Simulation summary

formula  space group  system  functional  result  experiment
Y2SeS  P4/mmm  -  PET-OMAD-S (machine-learned potential)  coefficient of linear expansion at room temperature averaged over the three principal axes 10.18 ppm/K; Grüneisen parameter at room temperature 1.621; constant-pressure heat capacity at room temperature 95.00 J/(mol K); standard entropy at 298.15 K 131.84 J/(mol K)  -
Mg8SnGe3  Pm-3m  -  PET-OMAD-S (machine-learned potential)  coefficient of linear expansion at room temperature averaged over the three principal axes 18.04 ppm/K; Grüneisen parameter at room temperature 1.481; constant-pressure heat capacity at room temperature 286.9 J/(mol K); standard entropy at 298.15 K 384.0 J/(mol K)  -
BaMg2SbAs  C2/m  -  PBEsol  coefficient of linear expansion at room temperature averaged over the three principal axes 13.12 ppm/K; Grüneisen parameter at room temperature 1.260; constant-pressure heat capacity at room temperature 120.25 J/(mol K); standard entropy at 298.15 K 184.70 J/(mol K)  -
NaCl-type strontium telluride (SrTe)  -  -  PET-OMAD-S (machine-learned potential)  coefficient of linear expansion at room temperature averaged over the three principal axes 14.29 ppm/K; Grüneisen parameter at room temperature 1.254; constant-pressure heat capacity at room temperature 49.74 J/(mol K); standard entropy at 298.15 K 92.24 J/(mol K)  -
LaYNb2O8  C2  -  PET-OMAD-S (machine-learned potential)  coefficient of linear expansion at room temperature averaged over the three principal axes 11.75 ppm/K; Grüneisen parameter at room temperature 1.803; constant-pressure heat capacity at room temperature 239.8 J/(mol K); standard entropy at 298.15 K 248.0 J/(mol K)  -
tetragonal barium molybdate (BaMoO4)  -  -  PBEsol  coefficient of linear expansion at room temperature averaged over the three principal axes 12.44 ppm/K; Grüneisen parameter at room temperature 1.194; constant-pressure heat capacity at room temperature 118.20 J/(mol K); standard entropy at 298.15 K 151.02 J/(mol K)  linear thermal expansion coefficient 8.53 10⁻⁶/K (powder, 298 to 1273 K, high-temperature X-ray diffraction), heat capacity 114.7 J/(mol K) (298 K), standard entropy 138.07 J/(mol K)
La4As3P  Pm-3m  -  PET-OMAD-S (machine-learned potential)  coefficient of linear expansion at room temperature averaged over the three principal axes 5.650 ppm/K; Grüneisen parameter at room temperature 0.940; constant-pressure heat capacity at room temperature 195.52 J/(mol K); standard entropy at 298.15 K 349.12 J/(mol K)  -
NaLiS  F-43m  -  PBE  coefficient of linear expansion at room temperature averaged over the three principal axes 31.88 ppm/K; constant-pressure heat capacity at room temperature 71.70 J/(mol K); standard entropy at 298.15 K 85.86 J/(mol K)  -
fcc copper (Cu)  -  -  LDA  coefficient of linear expansion at room temperature averaged over the three principal axes 13.23 ppm/K; Grüneisen parameter at room temperature 2.049; constant-pressure heat capacity at room temperature 24.11 J/(mol K); standard entropy at 298.15 K 30.72 J/(mol K)  linear thermal expansion coefficient 17 10⁻⁶/K (mean value), Grüneisen parameter 2 (295 K, from tabulated expansion), heat capacity 24.5 J/(mol K) (300 K), standard entropy 33.15 J/(mol K) (298.15 K)
rock-salt titanium carbide (TiC)  Fm-3m  pressure: 6 GPa  PET-OMAD-S (machine-learned potential)  coefficient of linear expansion at room temperature averaged over the three principal axes 3.140 ppm/K; Grüneisen parameter at room temperature 0.930; constant-pressure heat capacity at room temperature 34.38 J/(mol K); standard entropy at 298.15 K 25.40 J/(mol K)  TiC (B1 (NaCl), Fm-3m) at ambient pressure: linear thermal expansion coefficient 7.4 10⁻⁶/K (MC_x); TiC (Fm-3m) at ambient pressure: standard entropy 24.2 J/(mol K) (298.15 K); TiC (NaCl type, Fm-3m) at ambient pressure: heat capacity 33.8 J/(mol K)
Li2O  Fm-3m  -  LDA  coefficient of linear expansion at room temperature averaged over the three principal axes 17.32 ppm/K; Grüneisen parameter at room temperature 1.329; constant-pressure heat capacity at room temperature 51.60 J/(mol K); standard entropy at 298.15 K 33.57 J/(mol K)  linear thermal expansion coefficient 33.6 10⁻⁶/K (300 to 1280 K, mean linear coefficient), heat capacity 54.1 J/(mol K) (298 K), standard entropy 9.056 cal/(mol K) (fluorite, 298 K)
Ti2NbB6  R-3m  -  PBE  coefficient of linear expansion at room temperature averaged over the three principal axes 5.096 ppm/K; Grüneisen parameter at room temperature 1.398; constant-pressure heat capacity at room temperature 139.77 J/(mol K); standard entropy at 298.15 K 95.04 J/(mol K)  -
rock-salt lanthanum phosphide (LaP)  -  pressure: 8 GPa  PET-OMAD-S (machine-learned potential)  coefficient of linear expansion at room temperature averaged over the three principal axes 14.97 ppm/K; Grüneisen parameter at room temperature 2.624; constant-pressure heat capacity at room temperature 48.90 J/(mol K); standard entropy at 298.15 K 69.96 J/(mol K)  LaP (Fm-3m) at ambient pressure: heat capacity 44.36 J/(mol K) (single crystal, 300 K, relaxation calorimetry)
B2 nickel monoaluminide (NiAl)  -  pressure: 2.5 GPa  PET-OMAD-S (machine-learned potential)  coefficient of linear expansion at room temperature averaged over the three principal axes 13.16 ppm/K; Grüneisen parameter at room temperature 2.064; constant-pressure heat capacity at room temperature 45.54 J/(mol K); standard entropy at 298.15 K 51.46 J/(mol K)  NiAl (CsCl type, Pm-3m) at ambient pressure: standard entropy 12.93 cal/(mol K) (298 K); NiAl (Pm-3m) at ambient pressure: linear thermal expansion coefficient 14.5 10⁻⁶/K (mean up to 600 C), heat capacity 45.9 J/(mol K) (300 K)
B1 yttrium monosulfide (YS)  -  -  PET-OMAD-S (machine-learned potential)  coefficient of linear expansion at room temperature averaged over the three principal axes 11.72 ppm/K; Grüneisen parameter at room temperature 1.818; constant-pressure heat capacity at room temperature 46.44 J/(mol K); standard entropy at 298.15 K 58.56 J/(mol K)  -
bcc niobium (Nb)  -  -  PBEsol  coefficient of linear expansion at room temperature averaged over the three principal axes 7.007 ppm/K; Grüneisen parameter at room temperature 1.638; constant-pressure heat capacity at room temperature 25.05 J/(mol K); standard entropy at 298.15 K 35.42 J/(mol K)  linear thermal expansion coefficient 7.3 10⁻⁶/K (bcc, 298 K), Grüneisen parameter 1.68 (at normal volume (V/V0 = 1)), heat capacity 24.6 J/(mol K) (298.15 K, evaluated compilation), standard entropy 36.4 J/(mol K) (bcc, 298.15 K)
Al3InP4  P-43m  -  PBEsol  coefficient of linear expansion at room temperature averaged over the three principal axes 3.324 ppm/K; Grüneisen parameter at room temperature 0.500; constant-pressure heat capacity at room temperature 169.52 J/(mol K); standard entropy at 298.15 K 191.12 J/(mol K)  -
rock-salt lithium chloride (LiCl)  -  pressure: 2.5 GPa  PET-OMAD-S (machine-learned potential)  coefficient of linear expansion at room temperature averaged over the three principal axes 24.82 ppm/K; Grüneisen parameter at room temperature 1.337; constant-pressure heat capacity at room temperature 46.52 J/(mol K); standard entropy at 298.15 K 53.88 J/(mol K)  LiCl (Fm-3m) at ambient pressure: heat capacity 47.99 J/(mol K) (298 K), standard entropy 59.33 J/(mol K) (298.15 K); LiCl (cubic, Fm-3m) at ambient pressure: linear thermal expansion coefficient 44.76 10⁻⁶/K (X-ray lattice constants); LiCl (rock salt, Fm-3m) at ambient pressure: Grüneisen parameter 1.809 (295 K, from measured expansion, bulk modulus and Cp, ultrasonic pulse)
B2 ZrRu  Pm-3m  -  PBEsol  coefficient of linear expansion at room temperature averaged over the three principal axes 6.445 ppm/K; Grüneisen parameter at room temperature 1.649; constant-pressure heat capacity at room temperature 47.94 J/(mol K); standard entropy at 298.15 K 63.40 J/(mol K)  -
Sr3CaF8  Pm-3m  -  PET-OMAD-S (machine-learned potential)  coefficient of linear expansion at room temperature averaged over the three principal axes 19.47 ppm/K; Grüneisen parameter at room temperature 1.760; constant-pressure heat capacity at room temperature 279.0 J/(mol K); standard entropy at 298.15 K 319.7 J/(mol K)  -
CuY  Pm-3m  -  PBEsol  coefficient of linear expansion at room temperature averaged over the three principal axes 12.04 ppm/K; Grüneisen parameter at room temperature 1.411; constant-pressure heat capacity at room temperature 50.22 J/(mol K); standard entropy at 298.15 K 85.70 J/(mol K)  -
rock-salt potassium bromide (KBr)  Fm-3m  -  PET-OMAD-S (machine-learned potential)  coefficient of linear expansion at room temperature averaged over the three principal axes 42.52 ppm/K; Grüneisen parameter at room temperature 1.641; constant-pressure heat capacity at room temperature 52.18 J/(mol K); standard entropy at 298.15 K 97.70 J/(mol K)  linear thermal expansion coefficient 43 10⁻⁶/K (293 to 333 K), Grüneisen parameter 1.45 (298 K, thermodynamic Grüneisen parameter), heat capacity 52.3 J/(mol K) (300 K), standard entropy 22.93 cal/(mol K) (NaCl type, 298 K)
CrW3  Fm-3m  -  PET-OMAD-S (machine-learned potential)  coefficient of linear expansion at room temperature averaged over the three principal axes 5.524 ppm/K; Grüneisen parameter at room temperature 1.752; constant-pressure heat capacity at room temperature 94.72 J/(mol K); standard entropy at 298.15 K 126.56 J/(mol K)  -
Hg4Te3Se  P-43m  -  PBEsol  coefficient of linear expansion at room temperature averaged over the three principal axes 4.776 ppm/K; Grüneisen parameter at room temperature 0.515; constant-pressure heat capacity at room temperature 196.08 J/(mol K); standard entropy at 298.15 K 420.72 J/(mol K)  -